BaPtSi3 (I4mm) by r2SCAN -> calculated density 7.01 g/cm3, atomization energy per atom 4.99 eV atom⁻¹, electronic density of states at the Fermi level N(E_F) 0.33 per eV per atom
ReMnGe3 (Pnc2) by r2SCAN -> largest site-resolved magnetic moment 3.07 Bohr magnetons, saturation magnetization 0.30 T, magnitude of the spin polarisation of the Fermi-level density of states 100 %, energetic preference for ferromagnetism over the lowest-lying alternative ordering 68 meV per magnetic atom
ordered InSbSe1.5Te1.5 (Cm), two-dimensional structure, 2 monolayers by PET-MAD-S 1.6+D3(BJ) (machine-learned potential) -> energy of cleavage 0.38 J m-2
K2Mn3S4 (C222) by PBE -> calculated density 3.02 g/cm3, atomization energy per atom 3.79 eV atom⁻¹; vs observed: K2Mn3S4 (orthorhombic): density = 2.83 g/cm³ (single crystal, X-ray)
TaVO5 (Pnma), (100) surface by r2SCAN -> valence band maximum below the vacuum level 8.55 eV
KMnHO (Cc), transition: Néel by r²SCAN linear response, Monte Carlo -> T_N (linear response) 354 K
Ni3Cu4 (I4/mmm), at 16 GPa by PBEsol -> V/N 10.1 Å3/atom
magnesium-doped AlN with a dopant concentration of 10^16 cm⁻³, grown at 1400 °C and anion share 0.74 by HSE (33% exact exchange) -> thermal ionisation energy of the acceptor 0.908 eV
VB (Pnma) by PBE -> calculated density 5.63 g/cm3, decomposition energy (negative if stable) 8 meV/atom, atomization energy per atom 6.67 eV atom⁻¹, electronic density of states at the Fermi level N(E_F) 0.26 per eV per atom; vs observed: VB (orthorhombic, Cmcm): density = 5.6 g/cm³ (theoretical density)
LiScSi2O6 (Pbcn) by r2SCAN -> net spin moment 0.00 μ_B/atom
InZrSe3 (P-3m1) by r²SCAN+rVV10 -> V/N 27.0 Å3/atom
LaAgSiS4 (I-4) by r²SCAN+rVV10 -> calculated density 4.34 g/cm3, decomposition energy (negative if stable) 28 meV/atom, atomization energy per atom 4.79 eV atom⁻¹
Ni3Zn2 (I4/mmm) by r2SCAN -> largest site-resolved magnetic moment 0.28 Bohr magnetons, saturation magnetization 0.00 T, magnitude of the spin polarisation of the Fermi-level density of states 0.0 %, energetic preference for ferromagnetism over the lowest-lying alternative ordering -0.8 meV per magnetic atom
Gd2O2Te (P-3m1) by HSE06 -> theoretical bandgap energy 1.54 eV
MgPd2Ga (Fm-3m) by PBEsol -> calculated density 8.67 g/cm3, electronic density of states at the Fermi level N(E_F) 0.39 per eV per atom
GdCoIr2B2 (P6/mmm) by r2SCAN -> calculated density 13.74 g/cm3, decomposition energy (negative if stable) 40 meV/atom, atomization energy per atom 6.54 eV atom⁻¹, electronic density of states at the Fermi level N(E_F) 0.23 per eV per atom
vacancy-ordered double perovskite K2PtI6 (Fm-3m) by r²SCAN+rVV10 -> calculated density 5.02 g/cm3, atomization energy per atom 2.71 eV atom⁻¹; vs observed: density = 4.96 g/cm³ (cubic)
CuHgSeCl (Pbam) by r²SCAN+rVV10 -> calculated density 6.73 g/cm3, decomposition energy (negative if stable) 10 meV/atom, atomization energy per atom 2.70 eV atom⁻¹; vs observed: CuHgSeCl (orthorhombic): density = 6.67 g/cm³ (X-ray density from lattice parameters, X-ray diffraction)
CsLi2AsS4 (I-42m) by HSE06 -> theoretical min. direct gap 3.10 eV
NaAcSiSe4 (Ama2) by r2SCAN -> calculated density 5.06 g/cm3, decomposition energy (negative if stable) -27 meV/atom, atomization energy per atom 4.21 eV atom⁻¹
BaPtBi (P2_13) by r²SCAN+rVV10 -> heat of formation -0.81 eV atom⁻¹
NbAuAl (P-6m2) by r2SCAN -> calculated density 10.40 g/cm3, atomization energy per atom 4.77 eV atom⁻¹, electronic density of states at the Fermi level N(E_F) 0.64 per eV per atom
Pb2GaNbO6 (Cm) by r2SCAN -> heat of formation -2.04 eV atom⁻¹
ordered Hf0.6Zr0.4S1.8Se0.2 (Cm), two-dimensional structure, 2 monolayers by r²SCAN+D3(BJ) -> energy of cleavage 0.34 J m-2
KF (Fm-3m) by PBEsol (remark: without LO-TO splitting) -> highest Γ-point phonon frequency 184 cm⁻¹; vs observed: highest zone-centre phonon = 185.8 cm⁻¹
ordered LiBa0.75Sr0.25F3 (Im-3m) by PBEsol -> calculated density 5.20 g/cm3
CaZn2P2 (P-3m1), -3% [0001] uniaxial strain by PBEsol -> lowest zone-center optical phonon frequency (negative if imaginary) 93.06 cm⁻¹, average lattice thermal conductivity at 300 K 7.750 W/m-K, lattice thermal conductivity perpendicular to the c axis at 300 K 8.706 W/m-K, κ_L,c(300 K) 5.840 W/m-K, κ_l,avg (300 K, no isotope scattering) 8.026 W/m-K; vs observed: unstrained CaZn2P2 (P-3m1): thermal conductivity = 3.3 W/(m K) (295 K, experimental lattice thermal conductivity)
CaHAsO4·2H2O (Cc) by r²SCAN+rVV10 -> calculated density 2.84 g/cm3, decomposition energy (negative if stable) 1 meV/atom, atomization energy per atom 4.22 eV atom⁻¹; vs observed: density = 2.6 g/cm³ (pharmacolite)
NaFeO2 (I-42d) by r²SCAN+U -> net spin moment 0.00 μ_B/atom; vs observed: NaFeO2 (R-3m): saturation moment per atom = 1.25 μB (in a saturating field, pulsed-field magnetization to 25 T)
Li5TiP3 (P-1), point defect V_{Ti}^0, periodic cell with 36 atoms by PBE -> net spin magnetic moment per cell 2.099 Bohr magnetons, maximum local spin moment 0.344 Bohr magnetons
CaB3C2N (Amm2) by r2SCAN -> m_e* 0.57 m₀
Hf2NbC2N (I4mm) by PET-OMAD-S (machine-learned potential) -> K_0 251 GPa